First-principles data

a-In0.1429Ga0.1429Zn0.1429O0.5714, Y substitutional on In (Y_In), site-averaged, E_F at VBM, referenced to hcp Y and tetragonal In by r2SCAN (remark: the same calculation in HSE06 failed its lab check; a learned potential made the glass) => formation energy (charge +1) -4.82 eV, formation energy (charge 0) -4.96 eV
tetragonal AlGaP2 in P-4m2, aluminum-site vacancy (VAl), in the growth regime where the defect forms most readily by r²SCAN with HSE06 band edges (remark: further charges may be stable) => formation energy with Fermi level in mid gap 3.51 eV
trigonal AlSiAsS in P3m1, T/K = 600 by r²SCAN+rVV10 => frequency below which heat is carried (50%) 70 cm-1, frequency below which heat is carried (90%) 138 cm-1
tetragonal MoPb2O5 in I4mm by rev-vdW-DF2 => calculated band gap 2.3 eV; vs experiment: MoPb2O5 (C2/m): band gap 4.25 eV (single crystal, optical absorption edge)